Computed values

| Formula | Symmetry | Case | Method | Remark | Result | experimental value |
|---|---|---|---|---|---|---|
| NaSrSb | Pnma | - | r²SCAN+rVV10 | - | hole mass in the heaviest direction 1.43 mₑ; holes' distance to the next band at their edge 0.00 eV; electrons' least distance to the next band, among the states near their edge 0.00 eV; holes' least distance to the next band, among the states near their edge 0.00 eV; mean mass of the heavier carrier 0.68 mₑ | - |
| AgZn2InS4 | Pc | - | DFT (r2SCAN) | - | density 4.56 g/cm³; energy above competing phases 10 meV/atom; cohesive energy 3.27 eV/atom | - |
| B1 lead(II) selenide | - | - | DFT (PBEsol) | - | lattice constant a 6.101 Å; density 8.371 g/cm³; mean distance to the nearest neighbour 3.050 Å; mean distance from Pb to its 6 nearest neighbours 3.050 Å | a = 6.127 Å (NaCl type, 300 K), density 8.15 g/cm³ (300 K) |
| ThCr2Si2-type SrCo₂Si₂ | - | - | DFT (PBE) | - | formation energy -0.53 eV per atom | - |
| ordered Hf₀.₇₅Zr₀.₂₅O₂ | P-42m, no. 111 | -2.25% biaxial strain in the (001) plane | DFT (PBE) | doubtful | hole mass (harmonic mean over directions) 1.312 m_e | - |
| Ga₂InAs₂Sb | I-4m2, no. 119 | - | PET-OMAD-S (machine-learned potential) | - | formation energy -0.19 eV per atom | - |
| Pt₅SnP | P4/mmm, no. 123 | - | DFT (r2SCAN) | - | density 16.80 g/cm³; energy above competing phases 19 meV/atom; cohesive energy 5.42 eV/atom; states at Fermi level 0.33 per eV per atom | - |
| tungsten(VI) dichloride dioxide | Fmm2, no. 42 | - | G0W0 with spin-orbit coupling | - | calculated band gap 4.06 eV | WO2Cl2 (Cc): band gap 2.8 eV (UV-vis diffuse reflectance) |
| CoBeAl | I4mm, no. 107 | - | DFT (r2SCAN) | the magnetic order is undecided | net magnetic moment 0.11 μB per atom | - |
| Nb2SnB | P63/mmc | - | DFT (r2SCAN) | - | share of sunlight that a flat surface absorbs 48 %; plasmonic quality −ε1/ε2 at 633 nm 0.00; reflectance at 633 nm 42 % | - |
| LiF | Fm-3m | - | RPBE+D3 | - | static dielectric constant 12.3 | static permittivity 9.27 (293 K, at 1 MHz) |
| Cu₂MoRu | P4/mmm, no. 123 | - | DFT (r2SCAN) | - | elastic Debye temperature 378.9 K | - |
| NbAsSe2 | R-3m | - | DFT (r2SCAN) | the magnetic order is undecided | largest atomic moment 0.55 μB; magnetisation 0.11 T; size of the spin polarisation at Fermi level 67 %; lead of parallel spins over the best other order 1 meV per magnetic atom | - |
| ordered Hf₀.₅Zr₀.₅C | P4/mmm, no. 123 | 1 + 1 superlattice | DFT (r2SCAN) | - | resistivity from phonons at 300 K (in the basal plane) 16.79 μΩ cm; resistivity from phonons at 300 K (along c) 15.37 μΩ cm; electron-phonon coupling constant λ 0.183; electrons' mean free path at 300 K 23.17 nm | - |
| KNaPtAs₂ | P-1, no. 2 | - | DFT (r2SCAN) | - | density 6.19 g/cm³; energy above competing phases 46 meV/atom; cohesive energy 3.26 eV/atom | - |
| Ir Σ5(310) with Bi | - | - | PBE | - | boundary energy -0.198 J/m²; segregation energy -2.59 eV per solute; segregation energy of the least bound solute -2.59 eV; boundary expansion 1.31 Å | - |
| MgPd₂Cu | Fm-3m, no. 225 | - | DFT (r2SCAN) | - | bulk modulus 137 GPa | - |
| Er₂NiTe₂ | P-4m2, no. 115 | - | DFT (r2SCAN) | - | density 9.21 g/cm³; energy above competing phases 212 meV/atom; states at Fermi level 0.43 per eV per atom | - |
| Hf₂MoNbN₄ | I-4m2, no. 119 | - | DFT (PBEsol) | without LO-TO splitting | highest zone-center phonon frequency 579 cm⁻¹ | - |
| rutile germania | P4₂/mnm, no. 136 | - | PBE0@PBE | - | calculated band gap 4.15 eV | band gap 4.68 eV (rutile, 10 K, optical absorption) |
| NaScTi₂O₆ | Pmn2₁, no. 31 | - | hybrid DFT (HSE06) | - | volume 10.4 Å³ per atom | - |
| rock-salt yttrium bismuthide | Fm-3m, no. 225 | - | DFT (PBE) | - | volume 31.7 Å³ per atom | - |
| ordered InSe₀.₅S₀.₅ | P6₃mc, no. 186 | atomically thin sheet, 2 layers | rVV10 | - | cleavage energy 0.32 J/m² | - |
| lanthanum titanium oxynitride | Pnma, no. 62 | - | DFT (PBE) | - | density 6.24 g/cm³; energy above competing phases 82 meV/atom; cohesive energy 6.86 eV/atom | - |